- YVO3 (Pnma, 200 K): Entropy of the second-order G-type orbital-ordering transition at 200 K, per mole of YVO3; positive means entropy gained on warming from the monoclinic P21/c phase to the orbitally disordered Pnma phase: value (experimental) 1.56 J/(mol K)